First-principles data

Formula  Space group  System  Method  Remark  Result  observed
Cs₄MnSe₄  Ccce, no. 68  -  r2SCAN+rVV10  without LO-TO splitting  maximum zone-center phonon frequency (no LO-TO splitting) 307 cm-1  -
Sr₂LaRh₄Sb₃  P4̄m2, no. 115  -  r²SCAN  -  relative change in magnetic moment per unit volumetric strain, (dM/M)/(dV/V) 2.63; K 92.0 GPa  -
YNi₂  P6/mmm, no. 191  -  r²SCAN  -  largest local spin moment inside an integration sphere 0.40 Bohr magnetons  -
CaAuSb  P6₃mc, no. 186  +1.6% (101̄0) biaxial strain  GGA-PBEsol  -  volume 24 Å³ per atom  unstrained CaAuSb (P63/mmc): volume 23.85 Å³/atom (diffraction)